Simulation summary

| formula | space group | case | method | atomic volume [A^3/atom] | expt. |
|---|---|---|---|---|---|
| LiIn2Ge | Fm-3m | - | PET-MAD-S 1.6 (machine-learned potential) | 21.8 | - |
| monoclinic V5Te4 | C2/m | - | DFT (r2SCAN) | 22.4 | - |
| tetragonal Mg2ThSiN4 | I-42m | - | DFT (r2SCAN) | 12.2 | - |
| rhombohedral Tl2CaO2 | R-3m | - | hybrid DFT (HSE06) | 20.1 | - |
| CsHgCl3 | I4/mcm | - | r2SCAN+rVV10 | 30.1 | CsHgCl3 (P21/c): volume = 31.11 Å³/atom (diffraction) |
| rhombohedral TbZrP2 | R-3m | - | DFT (r2SCAN) | 20.5 | - |
| orthorhombic CaMgRh4B4 | F222 | - | DFT (r2SCAN) | 13.9 | - |
| trigonal Mg2Al2PbC2 | P-3m1 | - | r2SCAN+rVV10 | 14.9 | - |
| tetragonal RbAlF4 | P4/mmm | - | DFT (r2SCAN) | 14.0 | volume = 14.07 Å³/atom (diffraction) |
| fcc Al | - | at 3 GPa | PET-OMat-S (machine-learned potential) | 15.9 | Al (Fm-3m) at ambient pressure: volume = 16.60 Å³/atom (diffraction) |
| Li2Cu3Al | P-62m | - | DFT (r2SCAN) | 12.5 | - |
| orthorhombic TiAlSi | Cmcm | - | DFT (r2SCAN) | 14.9 | - |